First-principles data

1. YRu2Zn2C (space group P4/mmm, #123): MACE-MPA-0 (machine-learned potential) bulk modulus K 163 GPa
2. W3Ir (space group Pm-3n, #223): SevenNet-0 (machine-learned potential) bulk modulus K 342 GPa
3. Cu2HgSnSe2S2 (space group C2, #5): r²SCAN bulk modulus K 65 GPa
4. NiAu3 (space group P4/mmm, #123): r²SCAN bulk modulus K 162 GPa
5. Ta3Te4S2 (space group C2/m, #12): r2SCAN+D4 bulk modulus K 31 GPa
6. Zn2Si (space group Fm-3m, #225): r²SCAN bulk modulus K 83 GPa
7. Mg15TaSi16O48 (space group Cm): r²SCAN bulk modulus K 223 GPa
8. wurtzite lithium bromide (space group P63mc, #186): r²SCAN bulk modulus K 21 GPa [expt.: LiBr (Fm-3m): bulk modulus 26.3 GPa (4.2 K)]